Calculated properties

When CaPdAl₆ (P4/mmm, No. 123) is calculated with r2SCAN meta-GGA, the E_hull is 18 meV per atom, the cohesive energy is 3.88 eV/atom, the density of states at the Fermi level is 0.28 per eV per atom, the unrenormalized Sommerfeld coefficient γ0 is 5.20 mJ/(mol K²) and the density is 3.32 g/cm³.

We ran r2SCAN meta-GGA on Be2SSe (I-42d) and found that its lowest optical phonon frequency at Γ (imaginary shown as negative) is 166.2 cm-1, its directionally averaged linear coefficient of thermal expansion (CTE) at room temperature is 6.399 ppm/K, its Grüneisen constant γ at room temperature is 0.849, its heat capacity Cp at room temperature is 76.44 J/(mol K) and its standard entropy at 298.15 K is 72.80 J/(mol K).

When MgCu₂In₂ (P3̄m1, No. 164) is calculated with r2SCAN meta-GGA, the E_hull is 0.0 meV per atom, the cohesive energy is 2.98 eV/atom, the density of states at the Fermi level is 0.17 per eV per atom, the unrenormalized Sommerfeld coefficient γ0 is 2.05 mJ/(mol K²) and the density is 6.94 g/cm³.

When Ba₅Y₈Zn₄O₂₁ (I4/m, No. 87) is calculated with r2SCAN meta-GGA, the phonon entropy Sph(50 K) is 65 J/(mol K), the phonon entropy Sph(100 K) is 243 J/(mol K), the phonon entropy Sph(200 K) is 612 J/(mol K), the phonon entropy Sph(298 K) is 908 J/(mol K), the phonon entropy Sph(600 K) is 1512 J/(mol K) and the phonon entropy Sph(1000 K) is 1980 J/(mol K).

We ran r2SCAN+rVV10 on Ti2VSe6 (C2/m) and found that its E_hull is 20 meV per atom, its cohesive energy is 4.58 eV/atom, its density of states at the Fermi level is 0.30 per eV per atom, its unrenormalized Sommerfeld coefficient γ0 is 6.39 mJ/(mol K²) and its density is 5.18 g/cm³.

We ran r2SCAN meta-GGA on Ti₃PdPt₂In₂Al (Amm2, No. 38) and found that its E_hull is 30 meV per atom, its cohesive energy is 4.95 eV/atom, its density of states at the Fermi level is 0.20 per eV per atom, its unrenormalized Sommerfeld coefficient γ0 is 4.32 mJ/(mol K²), its density is 9.82 g/cm³ and its ΔHf (incl. SOC) is -0.732 eV/atom.

We ran r2SCAN meta-GGA on ZrCu₂Zn₉ (I4₁/amd, No. 141) and found that its E_hull is 12 meV per atom, its cohesive energy is 2.41 eV/atom, its density of states at the Fermi level is 0.17 per eV per atom, its unrenormalized Sommerfeld coefficient γ0 is 4.7 mJ/(mol K²) and its density is 7.89 g/cm³.

We ran PBEsol+DMFT on ScCoBC (Pmc2₁, No. 26) and found that its Sommerfeld parameter γ is 9.716 mJ/(mol K²).

We ran r2SCAN meta-GGA on Sr₃Th₂UN₆ (C2/m, No. 12) and found that its E_hull is 0.0 meV per atom, its cohesive energy is 5.79 eV/atom, its density of states at the Fermi level is 0.28 per eV per atom, its unrenormalized Sommerfeld coefficient γ0 is 7.9 mJ/(mol K²), its density is 8.30 g/cm³ and its ΔHf (incl. SOC) is -1.512 eV/atom.

When BaScMg4 (F-43m) is calculated with r2SCAN meta-GGA, the E_hull is 102 meV per atom, the cohesive energy is 2.12 eV/atom, the density of states at the Fermi level is 0.68 per eV per atom, the unrenormalized Sommerfeld coefficient γ0 is 9.60 mJ/(mol K²) and the density is 2.76 g/cm³.

We ran r2SCAN meta-GGA on Sc₅CCl₈ (C2/m, No. 12) and found that its E_hull is 5 meV per atom, its cohesive energy is 4.85 eV/atom, its density of states at the Fermi level is 0.31 per eV per atom, its unrenormalized Sommerfeld coefficient γ0 is 10.1 mJ/(mol K²) and its density is 2.94 g/cm³.

We ran r2SCAN meta-GGA on Ca₄Ag₅Si₃ (Cm, No. 8) and found that its E_hull is 8 meV per atom, its cohesive energy is 3.45 eV/atom, its density of states at the Fermi level is 0.34 per eV per atom, its unrenormalized Sommerfeld coefficient γ0 is 9.7 mJ/(mol K²) and its density is 5.12 g/cm³.

When CoPt (I41/amd) (temperature: 600) is calculated with PET-OMat, anharmonic (SCPH), on a structure that the potential relaxed and DFT didn't, the SCPH vibrational entropy S_vib at 600 K (MLIP) is 106.0 J/(mol K), the dynamical stabilization temperature (SCPH, machine-learned potential) is 0.0 K and the σ^A (600 K, SCPH, MLIP, no zero-point motion) is 0.31.

When TaCoRhZn (F4̄3m, No. 216) is calculated with r2SCAN meta-GGA, the E_hull is 27 meV per atom, the cohesive energy is 5.31 eV/atom, the density of states at the Fermi level is 0.34 per eV per atom, the unrenormalized Sommerfeld coefficient γ0 is 3.16 mJ/(mol K²), the density is 12.23 g/cm³ and the ΔHf (incl. SOC) is -0.410 eV/atom.

When AgAu₆Sb (Fmmm, No. 69) is calculated with r2SCAN meta-GGA, the E_hull is 71 meV per atom, the cohesive energy is 3.21 eV/atom, the density of states at the Fermi level is 0.27 per eV per atom, the unrenormalized Sommerfeld coefficient γ0 is 5.04 mJ/(mol K²), the density is 15.89 g/cm³ and the ΔHf (incl. SOC) is 0.039 eV/atom.

When RaCo₂CmO₅ (P4/mmm, No. 123) is calculated with r2SCAN+U, the density of states at the Fermi level is 0.31 per eV per atom, the unrenormalized Sommerfeld coefficient γ0 is 0.88 ×10⁻⁴ k_B/K per atom, the density is 9.28 g/cm³, the total magnetic moment is 0.00 μB per formula unit and the ΔHf (incl. SOC) is -2.241 eV/atom.

When amorphous Fe62B24Co7Hf7 is calculated with r2SCAN meta-GGA (remark: a learned potential made the glass), the S_vib at room temperature is 3.01 k_B per atom and the zero-point energy is 49.8 meV per atom.

We ran PBEsol, quasi-harmonic to first order, at constant pressure, with the electrons' part, if any on spinel ZnGa2O4 (Fd-3m) and found that its Cp at room temperature (PBEsol) is 135.1 J/(mol K).

Experiment gives SrSiO3 (C2/c) a standard entropy of 96.6 J/(mol K) (298 K) and a heat capacity of 88.5 J/(mol K) (298.15 K, evaluated compilation). We ran harmonic phonons in HSE06 (as a correction to r2SCAN's) on alpha-SrSiO₃ (C2/c, No. 15) and found that its S_vib (298 K, HSE06) is 96.5 J/(mol K), its heat capacity at 298 K in the harmonic approximation (HSE06) is 87.0 J/(mol K), its HSE06 ratio of the top to the bottom of the first phonon gap (1 if gapless) is 1.06, its highest Γ-point phonon frequency without LO-TO splitting (HSE06) is 1156 cm-1, its HSE06 imaginary soft-mode frequency (most negative value, 0 if none) is 0 cm-1 and its HSE06 frequency of the softest zone-centre optic mode (negative when imaginary) is 86 cm-1.

We ran r2SCAN meta-GGA on MnNi₆Ir (P4/mmm, No. 123) and found that its E_hull is 31 meV per atom, its cohesive energy is 4.87 eV/atom, its density of states at the Fermi level is 0.97 per eV per atom, its unrenormalized Sommerfeld coefficient γ0 is 18.24 mJ/(mol K²), its density is 10.81 g/cm³ and its ΔHf (incl. SOC) is -0.091 eV/atom.

We ran r2SCAN meta-GGA on CrNb₃S₆ (P6₃22, No. 182) and found that its E_hull is 0.0 meV per atom, its cohesive energy is 5.37 eV/atom, its density of states at the Fermi level is 0.13 per eV per atom, its unrenormalized Sommerfeld coefficient γ0 is 3.1 mJ/(mol K²) and its density is 4.91 g/cm³.

We ran r2SCAN meta-GGA on Mn4Ni5Si3 (Amm2) and found that its E_hull is 37 meV per atom, its cohesive energy is 4.63 eV/atom, its density of states at the Fermi level is 0.48 per eV per atom, its unrenormalized Sommerfeld coefficient γ0 is 13.6 mJ/(mol K²) and its density is 6.88 g/cm³.

We ran r2SCAN meta-GGA on Y₃Ag₂Al₃ (Cmcm, No. 63) and found that its E_hull is 25 meV per atom, its cohesive energy is 4.06 eV/atom, its density of states at the Fermi level is 0.57 per eV per atom, its unrenormalized Sommerfeld coefficient γ0 is 10.80 mJ/(mol K²) and its density is 5.21 g/cm³.

When HfTaAl₄ (F4̄3m, No. 216) is calculated with r2SCAN meta-GGA, the E_hull is 58 meV per atom, the cohesive energy is 5.16 eV/atom, the density of states at the Fermi level is 0.35 per eV per atom, the unrenormalized Sommerfeld coefficient γ0 is 4.98 mJ/(mol K²), the density is 7.94 g/cm³ and the ΔHf (incl. SOC) is -0.375 eV/atom.

We ran r2SCAN meta-GGA on Rb2Na4ZnSn2 (C2/m) and found that its E_hull is 77 meV per atom, its cohesive energy is 1.67 eV/atom, its density of states at the Fermi level is 0.08 per eV per atom, its unrenormalized Sommerfeld coefficient γ0 is 1.62 mJ/(mol K²), its density is 3.02 g/cm³ and its ΔHf (incl. SOC) is -0.142 eV/atom.

We ran r2SCAN+rVV10 on BaIn₂Se₂S₂ (Cccm, No. 66) and found that its CV,m at 50 K is 67.9 J/(mol K), its CV,m at 100 K is 118.3 J/(mol K), its CV,m at 200 K is 154.7 J/(mol K), its CV,m at 298 K is 165.2 J/(mol K), its CV,m at 600 K is 172.2 J/(mol K) and its CV,m at 1000 K is 173.6 J/(mol K).

When schiavinatoite (NbBO₄) is calculated with r2SCAN meta-GGA, the phonon entropy Sph(50 K) is 1.2 J/(mol K), the phonon entropy Sph(100 K) is 9.0 J/(mol K), the phonon entropy Sph(200 K) is 36.6 J/(mol K), the phonon entropy Sph(298 K) is 66.0 J/(mol K), the phonon entropy Sph(600 K) is 143.4 J/(mol K) and the phonon entropy Sph(1000 K) is 212.4 J/(mol K).

We ran r2SCAN, quasi-harmonic to first order, at constant pressure, with the electrons' part, if any on Nb2GaC MAX phase (P63/mmc) and found that its heat capacity at constant pressure at room temperature (r2SCAN) is 84.8 J/(mol K).

When TiV₅ (P2/m, No. 10) is calculated with PBEsol+DMFT, the Sommerfeld parameter γ is 33.876 mJ/(mol K²).

When PdB2O4 (I-42d) is calculated with r2SCAN meta-GGA, the CV,m at 50 K is 7.0 J/(mol K), the CV,m at 100 K is 24.5 J/(mol K), the CV,m at 200 K is 60.2 J/(mol K), the CV,m at 298 K is 91.0 J/(mol K), the CV,m at 600 K is 141.4 J/(mol K) and the CV,m at 1000 K is 161.0 J/(mol K).

We ran r2SCAN+U+rVV10 on Cs₃Mn₂InBr₉ (P3̄m1, No. 164) and found that its E_hull is 47 meV per atom, its density of states at the Fermi level is 0.20 per eV per atom, its unrenormalized Sommerfeld coefficient γ0 is 6.9 mJ/(mol K²) and its density is 4.57 g/cm³.

When Zr6CN3 (R3) is calculated with r2SCAN meta-GGA, the E_hull is 86 meV per atom, the cohesive energy is 6.97 eV/atom, the density of states at the Fermi level is 0.61 per eV per atom, the unrenormalized Sommerfeld coefficient γ0 is 14.5 mJ/(mol K²) and the density is 6.79 g/cm³.